Calculated properties

V5B6 (space group Cmmm) | isotropic Eliashberg theory in r2SCAN | isotropic Migdal–Eliashberg critical temperature 0.0 K
AlB2-type YB2 | isotropic Eliashberg theory in r2SCAN | isotropic Migdal–Eliashberg critical temperature 0.9 K
CaNi4In6 (space group P-6m2), spin-orbit: if heavy | isotropic Eliashberg theory in r2SCAN | isotropic Migdal–Eliashberg critical temperature 0.0 K
rock-salt ScS (space group Fm-3m) | isotropic Eliashberg theory in r2SCAN | isotropic Migdal–Eliashberg critical temperature 8.2 K; vs experiment: superconducting temperature 4.8 K (by specific heat, on a polycrystal)
Be4CoSi (space group F-43m), spin-orbit: if heavy | isotropic Eliashberg theory in r2SCAN | isotropic Migdal–Eliashberg critical temperature 0.1 K